Simulation summary

r²SCAN with HSE06 band edges run on La3AgSiS7 (P63), Zr on La's site (remark: further charges may be stable) finished: transition level above valence band (+1/0) = 2.11 eV, transition level below conduction band (+1/0) = 0.69 eV
r²SCAN run on NaBS4O14 (P21/c) finished: nearest neighbours (S–O) = 1.41 Å, nearest neighbours (B–O) = 1.46 Å, nearest neighbours (Na–O) = 2.34 Å
PBE0 run on IGZO (P2/m), vacancy–H defect pair (V(Ga)–H(i)), an ordered alloy (remark: the host may rearrange around v_Ga–H_i(+1)) finished: transition level above valence band (+1/-2) = 1.67 eV
DFT-LDA run on MoNb2TiS8 (Imm2), at 1.5 GPa finished: density of states within about 0.4 eV of the Fermi level = 0.654 states/eV per atom
r²SCAN run on amorphous Mo0.4Al0.23Y0.2Zr0.17 (remark: a learned potential made the glass; this method failed its lab check) finished: total thermal conductivity at 300 K = 4.64 W/(m K), electronic thermal conductivity at 300 K = 4.14 W/(m K), vibrational thermal conductivity at 300 K = 0.50 W/(m K)
r²SCAN run on Ag2Ca (Imma) finished: nearest neighbours (Ag–Ag) = 2.74 Å, nearest neighbours (Ca–Ag) = 3.22 Å
r²SCAN run on CrPtGa (Cm) finished: mean Bader basin volume (Cr) = 11.2 Å³, mean Bader basin volume (Pt) = 20.0 Å³, mean Bader basin volume (Ga) = 12.5 Å³
r²SCAN run on GaAcLa2N4 (Cmcm) finished: quadrupole coupling size (Ga) = 36.1 MHz, highest NQR line (Ga) = 19.3 MHz, field gradient Vzz (Ac) = 10.2 ×10²¹ V/m², field gradient's asymmetry (Ac) = 0.53
GGA-PBEsol run on Cu4ScInAl2S4Se4 (C2), -1% biaxial strain in the (100) plane finished: volume = 20.6 Å³ per atom
r²SCAN with HSE06 band edges run on magnesium gallate (P4_122), vacancy on the Ga sublattice (V(Ga)), site 4b at 0.5 0.24 0, in the growth that favours it most finished: formation energy with Fermi level in mid gap = 4.81 eV
r²SCAN run on In5Co2Zr4 (10-1) surface (P2/m) finished: surface energy = 1.16 J/m²
r²SCAN run on Bi2TbLi3 (P-3m1) finished: volume = 22.7 Å³ per atom; vs lab value: volume 22.48 Å³/atom (200 K, diffraction)